Calculated properties

Mg6RhSn10SbO30 [Cm], (20-3) slab by r²SCAN (remark: may be polar) => E_surf 1.28 J m⁻²
RbCaSbCl6 [P312] by r2SCAN+rVV10 shifted to the HSE06 gap => ordinary refractive index at 589 nm 1.87, refractive index for 589 nm light polarised parallel to the c-axis 1.85
SbI3Br2Cl6 [P-1] by r2SCAN+rVV10 => electron effective mass me* at 8° from c 1.6 m_e, electron effective mass at 11° from the normal to the bc plane 2.6 m_e, me* at 2° from the (010) plane normal 7.5 m_e
La6SbAs3S2 [C2/m] by r2SCAN+rVV10 => 44 component of the elastic stiffness tensor in Voigt notation 72.1 GPa, 55 component of the elastic stiffness tensor in Voigt notation 35.4 GPa, 66 component of the elastic stiffness tensor in Voigt notation 30.7 GPa, 15 component of the elastic stiffness tensor in Voigt notation 19.7 GPa, 25 component of the elastic stiffness tensor in Voigt notation -9.9 GPa, 35 component of the elastic stiffness tensor in Voigt notation -8.5 GPa
Fe5N [P2/m] by r²SCAN => mass per unit volume 7.30 g/cm³, E_hull (compound itself excluded from the hull) 23 meV per atom, DOS at the Fermi level 0.32 per eV per atom
K3AuTe [Pnma] by r²SCAN => calculated bandgap energy 2.08 eV
CsBr2F [P4/mmm] by r2SCAN+rVV10 => Vzz(Cs) 9.04 ×10²¹ V/m², electric field gradient asymmetry η at the cesium nucleus 0.00, Cs quadrupolar coupling constant CQ (absolute value) 0.750 MHz, highest zero-field quadrupole resonance frequency of the Cs nuclei 0.161 MHz, Vzz(Br) 97.7 ×10²¹ V/m², electric field gradient asymmetry η at the bromine nucleus 0.00
PdSeO3 [C2/m] by an optimally tuned hybrid with spin-orbit coupling => calculated bandgap energy 2.64 eV; vs measured: PdSeO3 (P21/m): optical gap = 2.71 eV (nanostructure, 2 layers, UV-vis absorption)
Ba3Ge6O12N2 [P-3] by r²SCAN => Vzz(Ge) -9.75 ×10²¹ V/m², electric field gradient asymmetry η at the germanium nucleus 0.63, Ge quadrupolar coupling constant CQ (absolute value) 46.2 MHz, highest zero-field quadrupole resonance frequency of the Ge nuclei 7.45 MHz, Vzz(N) -5.71 ×10²¹ V/m², electric field gradient asymmetry η at the nitrogen nucleus 0.00
GeIn2Te4 [R-3m] by rVV10 (remark: without LO-TO splitting) => highest phonon wavenumber at q = 0 (without LO–TO splitting) 145 cm-1
YNbNi10 [Pmmm] by r2SCAN + spin-orbit coupling => orbital moment per Nb atom (M ∥ c) -0.002 μ_B, orbital moment of Nb for a-axis magnetisation -0.003 μ_B
Au3In2Ga [C2/c] by r²SCAN => mean net atomic charge of Au from Bader analysis -0.74 e, mean net atomic charge of In from Bader analysis 0.78 e, mean net atomic charge of Ga from Bader analysis 0.65 e
BiPo2Te3 [Cmcm] by r2SCAN+rVV10 => mass per unit volume 8.18 g/cm³, E_hull (compound itself excluded from the hull) 91 meV per atom, cohesive energy (E_coh) 2.50 eV per atom, DOS at the Fermi level 0.49 per eV per atom
northupite (Na3Mg(CO3)2Cl) by r²SCAN => bulk modulus K 54 GPa
Ti2Mn2Sn [Cmmm] by r²SCAN => mass per unit volume 6.24 g/cm³
ScSn [Cmcm], (101) surface by r²SCAN => work function φ 4.27 eV
SrO3 [Aea2] by r2SCAN+rVV10 => G-modulus 21 GPa, modulus of elasticity 58 GPa
Bi6WO12 [R-3], (10-10) slab, outermost layer Bi, subsurface BiO (out of BiO2), half a layer of O, O (out of BiO2) and BiO2 by r²SCAN => surface relaxation Δz of the outer Bi atoms (relative to the slab center, outward positive) -0.15 Å
In/InAlAs2 (110) interface by r²SCAN => interfacial energy per unit area (γ_int) 0.354 J m⁻²
chalcopyrite MgSnAs2, substitutional aluminum impurity at the magnesium site by HSE => transition level ε(+/0) measured from the VBM 1.29 eV, donor ionization energy (+/0) 0.01 eV
Hf2Zr3Ga3 [P63/mcm] by r²SCAN => occupation n_4p per Ga atom 2.5, occupied Ga 4p band center relative to the Fermi level -1.88 eV
BaCu2S2 [Pnma] by HSE => calculated minimum direct band gap 2.07 eV, calculated band gap with SOC 2.07 eV; vs measured: band gap = 2.3 eV (α)
CaDyCuSe3 [Cmcm] by r²SCAN => electron effective mass mn* (density of states) 0.88 m_e, effective density of states for electrons at T = 300 K 2.1e+19 cm⁻³, splitting between the lowest and second-lowest conduction bands 0.33 eV, effective mass of holes 0.89 m_e, effective hole mass for density of states calculations 1.1 m_e, valence-band effective DOS at 300 K 3e+19 cm⁻³
La3Pd7Cu2 [R-3m] by r²SCAN => volume-specific absorption cross-section σ_abs/V of a small sphere in H₂O (400–700 nm) 14 μm²/μm³, volume-specific absorption cross-section σ_abs/V of a small sphere in H₂O (700–1350 nm) 4.6 μm²/μm³